[r²SCAN] VW4B3 (#63): volume = 11.4 Å³/atom
[r²SCAN] YSc2InN4 (#123), under biaxial strain of -1% in the (001) plane: volume = 12.5 Å³/atom
[r²SCAN] Rb2ScTe3O12 (#166): volume = 15.2 Å³/atom
[r²SCAN] SrCu2GeS4 (#31): volume = 21.2 Å³/atom [experiment: SrCu2GeS4 (P32): volume = 20.81 Å³/atom (diffraction)]
[r²SCAN] V4Mn3C2 (#139): volume = 11.4 Å³/atom
[r²SCAN+rVV10] Cs2Rb2CdP2 (#166): volume = 42.0 Å³/atom
[r²SCAN+U] CrZrSbO6 (P42nm): volume = 11.5 Å³/atom
[AM05] CdCu (#123): volume = 15.4 Å³/atom
[r²SCAN+rVV10] Sc2RuNi (#123), external pressure of 20 GPa: volume = 14.1 Å³/atom
[PET-OMat-S (machine-learned potential)] Ti2Fe2Rh2GaAl (P-4m2): volume = 13.3 Å³/atom
[r²SCAN] FeS2 (#12): volume = 13.9 Å³/atom [experiment: FeS2 (Pa-3): volume = 13.25 Å³/atom (diffraction)]
[r²SCAN+rVV10] Sr8GeBi5 (#82): volume = 36.3 Å³/atom
[r²SCAN+rVV10] AuNbSbTe4 (#12): volume = 29.1 Å³/atom
[PBEsol] InYAuAg (#216): volume = 20.3 Å³/atom
[rVV10] IrSBr (#59): volume = 22.6 Å³/atom
[r²SCAN+rVV10] C10H8N2O5 (Ima2): volume = 9.5 Å³/atom
[MACE-MPA-0 (machine-learned potential)] AlBiSe2 (#15): volume = 25.7 Å³/atom
[r²SCAN+rVV10] C11H11N3O2 (#2): volume = 9.3 Å³/atom
[r²SCAN] MnCo4Ga3 (R-3m): volume = 11.7 Å³/atom
[r²SCAN] La2Ni3PdSb4 (#115): volume = 20.9 Å³/atom
[r²SCAN] MnRh3Al2 (#123): volume = 13.5 Å³/atom
[HSE06] NiSnO2 (#194) (remark: not the ground state): volume = 12.7 Å³/atom
[PBEsol] IrB (#194): volume = 10.3 Å³/atom
[rigid-ion Morse (force field)] Zr3GeO8 (#121): volume = 11.1 Å³/atom [experiment: volume = 10.91 Å³/atom (diffraction)]